compound & symmetry & system & functional & result & experiment \\
\hline
La$_3$Pd$_3$AsP$_2$ & P6$_3$/mmc & - & DFT (r2SCAN) & density 7.46 g/cm³; energy above competing phases 6 meV/atom; cohesive energy 5.17 eV/atom; states at Fermi level 0.15 per eV per atom & - \\
Be4SiN4 & Pmm2 & - & DFT (r2SCAN) & volume 7.4 Å³ per atom & - \\
La$_4$Mg$_2$PdSi$_3$ (lanthanum magnesium palladium silicide) & Immm & - & DFT (r2SCAN) & magnetic moment 0.00 μB per atom & - \\
C & Fd$\bar{3}$m & -1% biaxial strain in the (001) plane & DFT-PBEsol & hole mass (harmonic mean over directions) 0.336 m_e; energy relative to the unstrained cell 4.342 meV/atom; mean in-plane stress, positive in tension -12.17 GPa & C (diamond, Fd-3m): hole mass = 1.1 m_e (single crystal, effective mass from Hall data, natural p-type, Hall measurements) \\
Ca$_2$N (calcium nitride) & R$\bar{3}$m & - & DFT (r2SCAN) & formation energy -0.90 eV per atom & - \\
Y$_2$GeCl$_2$ & R$\bar{3}$m & - & r2SCAN+rVV10 & barrier to sliding 1.82 meV/Å² & - \\
Ga$_4$Se$_3$S & P3m1 & neutral interstitial Li, 32-atom cell, from the pure elements & MACE-MPA-0+D3(BJ) (machine-learned potential) & formation energy -1.45 eV & - \\
SrCu$_2$O$_4$ (strontium copper oxide) & Fmmm & - & DFT (r2SCAN) & volume 13.9 Å³ per atom & - \\
Cs$_4$HgS$_2$ (cesium mercury sulfide) & P3m1 & - & r2SCAN with spin-orbit coupling & spin splitting at the conduction edge in r2SCAN 289 meV; share of the valence edge's spins on one axis in r2SCAN 100 %; spin splitting at the valence edge in r2SCAN 29 meV; linear coefficient of the valence edge's spin splitting in r2SCAN 0.19 eV Å; valley splitting of the valence edge in r2SCAN 0.000 meV & - \\
CaZn$_5$ intermetallic & P6/mmm & on the lattice of CaCu5 & DFT-PBEsol & mean distance to the nearest neighbour 2.535 Å; mean distance from the Zn site to its first shell of neighbours 2.478 Å & - \\
SrCaSi$_2$N$_4$ & I$\bar{4}$ & - & PBE0 & band gap by PBE0 5.76 eV & - \\
UNi$_4$Si (uranium nickel silicide) & Cmmm & - & DFT (r2SCAN) & volume 13.3 Å³ per atom & - \\
CoNi$_3$Al$_4$ intermetallic & Im$\bar{3}$m & - & DFT-PBEsol & density of states within about 0.4 eV of the Fermi level 0.523 states/eV per atom; spin polarisation near the Fermi level -10.31 %; energy of mixing from NiAl and CoAl in the Pm-3m structure 16.08 meV/atom & - \\
rock salt CsF & Fm$\bar{3}$m & - & hybrid DFT (HSE06) & calculated smallest direct gap 7.528 eV & - \\
wurtzite SiGe & P63mc & - & DFT (r2SCAN) & lattice constant a 3.903 Å; lattice constant c 6.453 Å; density 3.929 g/cm³; mean distance to the nearest neighbour 2.396 Å & - \\
NaOH & P4/nmm & - & r2SCAN+rVV10 & density 2.19 g/cm³; energy above competing phases 31 meV/atom; cohesive energy 3.55 eV/atom & NaOH (Cmcm): density = 2.03 g/cm³, cohesive energy = 999.75 kJ/mol (enthalpy of atomisation at 298 K) \\
MnBO$_3$ & C2/c & - & DFT (r2SCAN) & calculated least direct gap 0.88 eV & - \\
Sn$_2$P$_2$S$_6$ & Cm & - & r2SCAN+rVV10 & density 3.22 g/cm³; cohesive energy 3.64 eV/atom & Sn2P2S6 (monoclinic, first modification): density = 3.55 g/cm³ (X-ray density) \\
FeCr$_2$Se$_4$ (iron chromium selenide) & C2/m & - & r2SCAN+rVV10 & density 5.92 g/cm³; energy above competing phases 11 meV/atom; cohesive energy 4.01 eV/atom & density = 5.71 g/cm³ (monoclinic, NiAs-related, X-ray) \\
BaSn5 & P6/mmm & - & DFT (r2SCAN) & phonon-limited resistivity at 300 K 54.2 μΩ cm & - \\
Mg$_2$Cd intermetallic & Fm$\bar{3}$m & - & DFT (r2SCAN) & volume 25.1 Å³ per atom & - \\
AlMoO$_4$ (aluminum molybdenum oxide) & C2/m & - & r2SCAN+D4 & lowest optical vibration 136 cm⁻¹; highest vibration at Γ, with the longitudinal shift 901 cm⁻¹; total width of the hyperbolic ranges 661 cm⁻¹ & - \\
AlSbO$_3$ & R3m & - & r2SCAN+rVV10 & bulk modulus 121 GPa & - \\
LuTaOs$_2$ intermetallic & Pm$\bar{3}$m & - & DFT (r2SCAN) & bulk modulus 221 GPa & - \\
Si$_{35}$BC$_{35}$N & P31m & - & DFT (r2SCAN) & formation energy -0.30 eV per atom & - \\
LiTi$_2$In intermetallic & I4/mmm & - & DFT (r2SCAN) & volume 17.8 Å³ per atom & - \\
AlWCO & P3m1 & - & DFT (r2SCAN) & density 8.522 g/cm³; mean distance to the nearest neighbour 1.909 Å; lattice constant a 3.001 Å; lattice constant c 5.966 Å; mean distance from the O site to its 4 nearest neighbours 1.955 Å & - \\
argutite (GeO$_2$) & - & -1.2% biaxial strain in the (001) plane & DFT-PBEsol & lattice constant a 4.377 Å; lattice constant c 2.909 Å; density 6.235 g/cm³; mean distance to the nearest neighbour 1.888 Å; shortest distance from Ge to its first shell of neighbours 1.888 Å; longest distance from Ge to its first shell of neighbours 1.892 Å & unstrained GeO2 (rutile, P42/mnm): a = 4.395, c = 2.859 Å, density = 6.28 g/cm³ (298 K) \\
SrAl2O4 & P21 & start: r²SCAN & G0W0@r2SCAN & least direct gap by G0W0 from r2SCAN 7.41 eV; excess of the least direct gap over the band gap by G0W0 from r2SCAN 0.09 eV & band gap = 6.5 eV \\
Sr$_2$ScAlO$_5$ (strontium scandium aluminum oxide) & Ima2 & - & hybrid DFT (HSE06) & calculated band gap 4.91 eV & - \\
MgPdTe & F-43m & - & DFT (r2SCAN) & magnetic moment 0.00 μB per atom & - \\
LiSrAs (lithium strontium arsenide) & P$\bar{6}$m2 & - & DFT (r2SCAN) & density 3.89 g/cm³; cohesive energy 3.20 eV/atom & - \\